Calculated properties

Compound, Symmetry, System, Theory, Remark, Result, experimental value
C₁₁H₁₁FN₂OS, "P1̄, #2", -, hybrid DFT (HSE06), -, theoretical direct band gap 4.18 eV; theoretical SOC-corrected band gap 4.13 eV, -
Bi₂SnHg, "Fm3̄m, #225", -, DFT (PBEsol), doubtful, mean density of states in a window of roughly ±0.2 eV centred on E_F 0.644 states/eV per atom; mean Fermi velocity ⟨v_F⟩ 8.360 10⁵ m/s, -
In3Al3As5Sb, Cm, -, DFT (r2SCAN), -, harmonic mean of the directional hole effective masses 0.162 mₑ, -
GaSe(0001) [P6̄m2] on BaAl₂O₄(0001) [P6₃22], -, -, r²SCAN+rVV10 with HSE06 band edges, -, valence band offset ΔE_v (positive if lower in BaAl₂O₄) 1.20 eV; conduction band offset ΔE_c (positive if lower in BaAl₂O₄) -2.65 eV, -
Mn₃Sb₅O₉I₃, "P1̄, #2", -, r²SCAN+U+rVV10, -, volume 20.2 Å3/atom, -
Pt₄Fe, "C2, #5", -, DFT (r2SCAN), "metallic, and in good metals electrons carry most of the heat", Pugh's ductility index (B/G) 3.38; compressional wave velocity 4.29 km/s; transverse elastic wave velocity v_t 1.98 km/s; mean sound velocity v_m 2.23 km/s; T_D 269 K; minimum lattice thermal conductivity 0.76 W/m-K, -
In₄GaAsP₄, "R3m, #160", -, DFT (PBEsol), -, volume 24.9 Å3/atom, -
Ca₂MgC₃O₉ (0001) surface, "P31c, #159", -, DFT (r2SCAN), -, E_surf 0.80 J/m^2, -
chalcopyrite magnesium silicon arsenide, -, -, RS-DDH, -, theoretical max. energy gap near E_F 1.823 eV; theoretical gap between the highest occupied and lowest unoccupied levels 1.823 eV, band gap = 1.83 eV
ScNa₃Cl₆, "P2₁/c, #14", -, DFT (r2SCAN), -, C44 12.4 GPa; C55 9.1 GPa; C66 15.8 GPa; C15 -1.3 GPa; C25 -1.7 GPa; C35 4.4 GPa, -
PdRaCl₅, "Immm, #71", -, r²SCAN+rVV10, -, average electron effective mass 0.16 mₑ, -
Zn₃TiZr₄, "P4/mmm, #123", -, r²SCAN with spin–orbit coupling, -, magnetocrystalline anisotropy coefficient 0.054 MJ/m³; magnetocrystalline energy 0.051 meV per magnetic atom, -
Y2Ir2Al, Immm, -, DFT (r2SCAN), -, imaginary part of the interband dielectric function at 0.5 eV 60; imaginary part of the interband dielectric function at 0.75 eV 45; imaginary part of the interband dielectric function at 1 eV 26; imaginary part of the interband dielectric function at 1.25 eV 20; imaginary part of the interband dielectric function at 1.5 eV 19; imaginary part of the interband dielectric function at 2 eV 11, -
Bi₄O₇, "P1̄, #2", -, r²SCAN shifted to the HSE06 gap, -, "zero-frequency electronic refractive index 2.40; ion-clamped dielectric constant 5.74; real part of the complex refractive index at 589 nm 2.58; static electronic birefringence 0.092; birefringence at 589 nm 0.125; E_onset (direct absorption, α = 1/μm) 2.41 eV", -
lanthanum diselenide, "P2₁/c, #14", "chlorine dopant on a selenium site (ClSe), Wyckoff site 4e at 0.13, 0.74, 0.13, growth conditions giving the lowest defect formation energy", r²SCAN+rVV10 with HSE06 band edges, further charges may be stable, ΔH_f (E_F = E_VBM + E_g/2) 0.74 eV, -
Eu₅Si₃H, "I422, #97", -, DFT (r2SCAN), -, logarithmic volume derivative of the magnetic moment 0.02; hydrostatic bulk modulus 42.8 GPa, -